We ran GW (G0W0@r²SCAN) on RbPt2Se3 in R-3m and found that its calculated energy gap is 1.74 eV. When TiSiC2 in R3m (+0.75% biaxial strain in the (0001) plane) is calculated with PBEsol, the calculated energy gap is 1.24 eV. We ran HSE06 on ZnCdSe2 in P3m1 (+3.6% biaxial strain in the (0001) plane, other dimensions held) and found that its calculated energy gap is 1.55 eV. In the lab, unstrained ZnCdSe2 (alloy, F-43m) shows a band gap of 2.1 eV (experimental value quoted from Adachi's 2009 compilation). We ran GW (G0W0@PBE) on half-Heusler titanium cobalt antimonide (-1.2% biaxial strain in the (001) plane) and found that its calculated energy gap is 1.43 eV. We ran PBEsol on PbCl2-type barium chloride and found that its calculated energy gap is 4.86 eV. When LaClF2 in Cmcm is calculated with r²SCAN, the calculated energy gap is 5.13 eV. When HfVO4 in P21 is calculated with PBEsol, the calculated energy gap is 0.00 eV. When CaMg2As2 in P-3m1 (+1.5% biaxial strain in the (0001) plane) is calculated with GW (G0W0@PBE), the calculated energy gap is 1.85 eV. We ran GW (G0W0@r²SCAN) on CaYPS in P4/mmm and found that its calculated energy gap is 0.69 eV. We ran G0W0 with spin-orbit coupling on Hg2CdO2(SO4) in P-1 and found that its calculated energy gap is 3.56 eV. We ran HSE06 on NaInO2 (sodium indate) in R-3m and found that its calculated energy gap is 3.60 eV. Experiment gives NaInO2 (R-3m) a band gap of 3.9 eV (powder). When Bi(OH)F2 in P21/m is calculated with r²SCAN+rVV10, the calculated energy gap is 4.51 eV. We ran r²SCAN on LaYNi3 in Cmc21 and found that its calculated energy gap is 0.00 eV. We ran r²SCAN on Li2VS2 in P-3m1 and found that its calculated energy gap is 1.88 eV. We ran HSE06 on LiSbTeO6 in P312 and found that its calculated energy gap is 4.06 eV. We ran LAK on TlBiSe2 (thallium bismuth selenide) in C2/m and found that its calculated energy gap is 0.54 eV. We ran HSE06@PBE on rock-salt rubidium iodide and found that its calculated energy gap is 4.83 eV. Experimentally, it has a band gap of 6.3 eV (NaCl structure). We ran HSE06 on CsNaMgO2 in C2/c and found that its calculated energy gap is 4.68 eV. When RbCdCl3 in P63mc (on the lattice of RbCdBr3) is calculated with HSE06@PBE (remark: doubtful: the cells may differ in a second way, such as a distortion that only some of them made, so their differences needn't come from the stated change), the calculated energy gap is 4.92 eV. We ran PBE on tetragonal zirconium dioxide and found that its calculated energy gap is 4.05 eV. In the lab, it shows a band gap of 5.8 eV (tetragonal). When RbTl2TaSe4 in I-42m is calculated with HSE06, the calculated energy gap is 2.90 eV. We ran PBE on YbReMnSb2 in P3m1 (+1.5% uniaxial strain along [0001], other dimensions held) (remark: 4f levels left out) and found that its calculated energy gap is 0.00 eV. We ran r²SCANh on CaCdHf2O6 in Pmn21 and found that its calculated energy gap is 4.82 eV. When SbBr4Cl in Pmmn is calculated with r²SCAN+D4, the calculated energy gap is 1.12 eV. We ran r²SCAN on WO2Cl2 in Fmm2 and found that its calculated energy gap is 2.91 eV. As measured, WO2Cl2 (Cc) has a band gap of 2.8 eV (UV-vis diffuse reflectance). When wurtzite BP in P63mc (+1% uniaxial strain along [0001]) is calculated with WC, the calculated energy gap is 0.88 eV. As measured, unstrained BP (adamantine, F-43m) has a band gap of 2.0 eV (300 K). We ran HSE06 on PdSeS in P21/c and found that its calculated energy gap is 1.38 eV. In the lab, PdSeS (PdS2 type) shows a band gap of 0.65 eV. We ran r²SCAN on PtPd2NiSi2 in P-4m2 (-1.5% biaxial strain in the (100) plane) and found that its calculated energy gap is 0.00 eV. We ran r²SCAN+rVV10 on Rb2CuAsSe4 in Fddd and found that its calculated energy gap is 0.48 eV. We ran HSE06@PBE on cubic potassium tin iodide and found that its calculated energy gap is 0.88 eV. We ran r²SCAN on K3Lu(PO4)2 (potassium lutetium double phosphate) in P-3m1 and found that its calculated energy gap is 5.70 eV. When InF3 (indium fluoride) in R-3c is calculated with GLLB-SC, the calculated energy gap is 7.86 eV. Experiment gives it a band gap of 8.2 eV.